Computed values

Task: estimate the r²SCAN+rVV10 result for K4Tl2SCl4 (P4/mnc).
Answer: net magnetization 0.00 μ_B/atom

Q: What does DFT (PBEsol) give for fcc platinum?
A: The bulk modulus K is 290 GPa.
As measured, it has a bulk modulus of 278.3 GPa (298 K, isothermal).

Q: What does DFT (LDA) give for ε-tantalum nitride (P-62m) (at 9 GPa)?
A: The atomic volume is 10.7 Å^3/atom.
As measured, TaN (P-62m) at ambient pressure has a volume of 11.34 Å³/atom (diffraction).

Q: What does r²SCAN+rVV10 give for SrCa2Mn6P6 (R-3)?
A: The net magnetization is 0.00 μ_B/atom.

Task: estimate the MACE-MPA-0+D3(BJ) (machine-learned potential) result for diopside (CaMgSi2O6) (C2/c) (+2% biaxial strain in the (001) plane, other dimensions held).
Answer: elastic strain energy 7.172 meV per atom and half-trace of the in-plane stress tensor (compression negative) 4.868 GPa

Q: What does r²SCAN+rVV10 give for TlPb3Te3I (Pm-3m)?
A: The heat of formation is -0.38 eV per atom.

Task: estimate the Boltzmann equation in PET-MAD (on a structure that the potential relaxed and DFT didn't) result for CaZn2P2 (P-3m1) (temperature: 300, grain: 50).
Answer: Tr(κ_L)/3 at room temperature (BTE, ML interatomic potential) 6.40 W/(m·K), largest principal value of the lattice thermal conductivity tensor at room temperature (machine learning interatomic potential, phonon BTE) 7.00 W/(m·K), smallest eigenvalue of κ_lat (ML potential, phonon BTE, T = 300 K) 5.20 W/(m·K), κ_L,max/κ_L,min at room temperature (MLIP, BTE) 1.34, average isotopically pure lattice thermal conductivity at room temperature (BTE, machine-learning potential) 6.70 W/(m·K) and mean ratio of phonon linewidth to phonon frequency at room temperature from the Boltzmann equation with MLIP force constants 2.2 %
In experiments on it, the thermal conductivity is 3.3 W/(m K) (295 K, experimental lattice thermal conductivity).

Q: What does DFT (LDA) give for a two-dimensional structure of gallium selenide?
A: The CBM depth below vacuum is 3.88 eV.

Task: estimate the hybrid DFT (HSE06) result for MgCdCl4 (R-3m).
Answer: calculated E_g^dir 5.42 eV

Task: estimate the DFT (PBEsol) result for Ga4Sb3P (P-43m).
Answer: density of states N(E) averaged over approximately E_F ± 0.4 eV 0.040 states/eV per atom, G_VRH 34.12 GPa, VRH-averaged elastic modulus E 85.48 GPa, maximum zone-centre vibrational frequency of the computational cell 306.5 cm^-1, ΔH_mix relative to GaSb (F-43m) and GaP (F-43m) 48.28 meV per atom and ν_VRH 0.253

Q: What does DFT (r2SCAN) give for titanium aluminide (P-3m1)?
A: The heat of formation is -0.16 eV per atom.
In experiments on TiAl (P4/mmm), the formation enthalpy is -75 kJ/mol.

Task: estimate the DFT (r2SCAN) result for Sc2WO6 (P21212).
Answer: static dielectric constant κ 28.2

Task: estimate the DFT (PBE) result for Sr2Pt3O8 (R-3m).
Answer: net magnetization 0.00 μ_B/atom

Task: estimate the hybrid DFT (HSE06) result for Ba3Lu4O9 (R3).
Answer: net magnetization 0.00 μ_B/atom

Q: What does hybrid DFT (HSE06) give for NaScTi2O6 (Pmn21) (remark: without LO-TO splitting)?
A: The maximum zone-center phonon frequency (no LO-TO splitting) is 839 cm^-1.

Q: What does DFT (PBEsol) give for calcium magnesium silicide (Pnma)?
A: The calculated band gap is 0.00 eV.
In experiments on CaMgSi (Pnma), the band gap is 0.26 eV (photoemission).